Computed values

[r2SCAN with the coupling to phonons] rock-salt columbium carbide: r2SCAN Sommerfeld coefficient = 3.30 mJ/(mol K²); vs experiment: Sommerfeld coefficient 3 mJ/(mol K²) (from the normal state's heat capacity, on a pressed powder)
[r2SCAN with the coupling to phonons] Hf2InC MAX phase in P63/mmc: r2SCAN Sommerfeld coefficient = 2.61 mJ/(mol K²); vs experiment: Sommerfeld coefficient 3.4 mJ/(mol K²) (211 MAX phase, low-temperature heat capacity)
[r2SCAN with the coupling to phonons] rock-salt TaC in Fm-3m: r2SCAN Sommerfeld coefficient = 2.76 mJ/(mol K²); vs experiment: Sommerfeld coefficient 3.2 mJ/(mol K²) (B1, low-temperature specific heat)
[r2SCAN with the coupling to phonons] rock-salt SnAs in Fm-3m: r2SCAN Sommerfeld coefficient = 2.26 mJ/(mol K²); vs experiment: Sommerfeld coefficient 2.18 mJ/(mol K²)